Compound	Symmetry	Case	Method	Remark	Result	lab value
aragonite-type NdBO3	-	(101)-oriented surface, terminated by 2 O over Nd	r2SCAN meta-GGA	4f levels left out	calculated electronic band gap of the surface 4.69 eV	-
monoclinic BaSO4	P21/c	-	r2SCAN meta-GGA	-	effective mass of electrons 0.50 m0	-
Mo3WO12	Cm	-	HSE06 hybrid DFT	-	calculated minimum direct band gap 2.981 eV; median energy of optical excitations 7.159 eV	-
Cd5ZnS5Te	P3m1	In substituting for Cd (site 1 of 5), 1 in 20	DFT (PBEsol)	-	energy of substitution 0.88 eV	-
cubic BaSi2	P4332	negative charge carriers (e⁻)	r2SCAN with spin–orbit coupling	The undoped crystal's own electrons and holes change the coefficient by 10 μV/K or more up to 10¹⁹ per cm³ at 300 K, up to 10²⁰ at 600 K and up to 10²¹ at 900 K, and the second set's often at heavier doping and lower temperature too. Those values, of which some even have their sign reversed, hang on the gap, and on giving electrons and holes the same relaxation time. r2SCAN usually makes a gap too narrow. HSE06 gives these bands a gap of 0.36 eV	largest ratio of power factor to scattering time at 300 K 18 ×10¹⁰ W/(m K² s); largest ratio of power factor to scattering time at 600 K 41 ×10¹⁰ W/(m K² s); largest ratio of power factor to scattering time at 900 K 51 ×10¹⁰ W/(m K² s)	-
monoclinic ScLaGeO5	C2/c	-	r2SCAN meta-GGA	-	Vzz(La) 26.6 ×10²¹ V/m²; La quadrupolar asymmetry parameter ηQ 0.59; La quadrupolar coupling constant CQ (absolute value) 133 MHz; highest-frequency La NQR line 27.4 MHz; Vzz(Sc) -8.52 ×10²¹ V/m²; Sc quadrupolar asymmetry parameter ηQ 0.10	-
orthorhombic Hg3CdS4	Amm2	-	DFT-LDA	doubtful: it includes the strain energy of another functional's geometry	energy relative to the ordered I-42m structure -0.298 meV per atom	-
tetragonal HgS	P42/mnm	-	DFT (PBEsol)	-	calculated E_gap 0.00 eV	HgS (cinnabar (alpha), P3121): band gap 2.1 eV (direct)
monoclinic AsSeI	P21/c	-	r2SCAN with spin–orbit coupling	-	S_undoped(900 K) with DOS scattering -590 μV K⁻¹	-
cubic NiRb2Cl6	Fm-3m	at 300 K	r2SCAN+U+rVV10	-	percentage ratio of third-order to harmonic forces under classical thermal sampling 20; Γ_4ph as a percentage of Γ_total for heat-carrying phonons 20; coherences' conductivity κC as a percentage of total lattice thermal conductivity 10	-
monoclinic Nb4AuP2S20	C2/c	-	r2SCAN+rVV10	-	electronic density of states N(EF) with SO coupling 0.12 per eV per atom	-
orthorhombic AlLaO3	Imma	-	DFT (PBEsol)	-	lowest zone-center optical phonon frequency (negative if imaginary) 35.06 cm-1; ε∞ (isotropic average) 4.781; mean long-wavelength refractive index 2.187	AlLaO3 (R-3c): refractive index 2 (at 1240 nm, spectroscopic ellipsometry); AlLaO3 (phase not stated): electronic permittivity 4
cubic RuYKH6	F-43m	-	r2SCAN meta-GGA	-	K 3p electron count per atom (filled states) 6.0; centroid of the occupied K 3p PDOS (E_VBM = 0) -11.97 eV; Y 4d electron count per atom (filled states) 1.6; centroid of the occupied Y 4d PDOS (E_VBM = 0) -2.06 eV; Ru 4d electron count per atom (filled states) 7.5; centroid of the occupied Ru 4d PDOS (E_VBM = 0) -0.98 eV	-
orthorhombic Zr5SrN7	Cmcm	-	r2SCAN meta-GGA	-	ħω_p (intraband, unscreened) 2.37 eV; smallest principal Drude plasma energy ħω_p 0.42 eV; ħω of the lowest plasmon 1.25 eV; energy width of the transparent range above the plasmon 0.14 eV; solar absorptance of an opaque sample 67 %; luminous transmittance of a 10 nm thick film 80 %	-
triclinic InPSeS3	P1	at 600 K	r2SCAN+rVV10	-	lattice thermal conductivity (κl) along [100] 1.3 W m⁻¹ K⁻¹; b-axis lattice thermal conductivity 1.3 W m⁻¹ K⁻¹; lattice part of the thermal conductivity along c 1.4 W m⁻¹ K⁻¹	-
rhombohedral Al3RhMg2	R-3m	-	r2SCAN meta-GGA	-	shear elastic modulus 68.1 GPa; modulus of elasticity in tension 167 GPa; Poisson's coefficient ν 0.22; mass density 3.87 g cm⁻³; bulk modulus (K) 100 GPa; universal anisotropy factor AU 0.37	-
Sn4GeS4Se6	P3m1	+3.6% uniaxial strain along [0001], other dimensions held	r2SCAN+D3(BJ)	-	ΔE vs. the undeformed cell 2.130 meV per atom; longitudinal stress in uniaxial tension (+) or compression (−) 0.806 GPa	-
chalcopyrite GaCuS2	-	-	r2SCAN+rVV10	-	mass density 4.46 g cm⁻³; signed distance to the hull of all other phases (positive above) -67 meV per atom; atomisation energy per atom 4.04 eV atom⁻¹	density 4.4 g/cm³ (gallite, calculated from lattice constants, X-ray cell)
orthorhombic SnInAuS3	Cmcm	-	r2SCAN meta-GGA	-	shortest Au–S bond length 2.34 Å; shortest In–S bond length 2.63 Å; shortest Sn–S bond length 2.66 Å	-
SrAgAlF6	P-31c	-	r2SCAN meta-GGA	-	linear pressure coefficient of Eg 7.6 meV/GPa; calculated V(dE_g/dV) -0.42 eV; calculated change in the smallest direct energy gap per unit volumetric strain -0.42 eV; bulk modulus (K) 55.6 GPa	-
tetragonal MnK2Cl2F2	I4/mmm	-	r2SCAN+U shifted to the HSE06 gap	-	n(E ⊥ c) at 589 nm 1.58; real part of the refractive index for E ∥ c at 589 nm 1.63	-
B2 CoTi	Pm-3m	+3% biaxial strain in the (110) plane, other dimensions held	PET-OMat-S (machine-learned potential)	-	lowest zone-center optical phonon frequency (negative if imaginary) 183.8 cm-1	-
Sc5Co4Ru	P4/mmm	-	r2SCAN meta-GGA	-	net magnetic moment μ 0.00 μB/atom	-
triclinic SnMgF4	P-1	hole-type charge carriers	r2SCAN with spin–orbit coupling	-	largest ratio of power factor to scattering time at 300 K 9.6 ×10¹⁰ W/(m K² s); largest ratio of power factor to scattering time at 600 K 20 ×10¹⁰ W/(m K² s); largest ratio of power factor to scattering time at 900 K 27 ×10¹⁰ W/(m K² s)	-
rhombohedral CrNaSe2	R3m	(11-20)-oriented surface, 9.3 Å film	r2SCAN meta-GGA	-	surface EA 4.25 eV	-
orthorhombic RhVAs	Pnma	Rh–V antisite pair, charge: 0	r2SCAN meta-GGA	-	formation energy of a close antisite pair 1.53 eV	-
In2TeSe2	I41md	-	r2SCAN with spin–orbit coupling	-	S_undoped(900 K) with DOS scattering -920 μV K⁻¹	-
monoclinic Ir2Ca3B	C2/c	neutral vacant Ca site (3-fold site), 24-atom cell, from the pure elements	r2SCAN meta-GGA	-	energy of formation 2.11 eV	-
Mg2ScAu	P4mm	-	PET-OMat-S (machine-learned potential)	-	bulk elastic modulus 57 GPa	-
tetragonal RhNiMg2Sb2	P-4m2	-	r2SCAN meta-GGA	-	net magnetic moment μ 0.00 μB/atom	-
cubic PtPdMgSc	F-43m	-	r2SCAN meta-GGA	-	ε″ (interband, 3 eV) 7.2; ε″ (interband, 5 eV) 8.4	-
rhombohedral Fe6Ca5O14	R-3	-	r2SCAN meta-GGA	-	magnetisation with non-collinear order allowed 0.00 T; net magnetic moment per magnetic atom with unconstrained spin directions 0.00 μB	-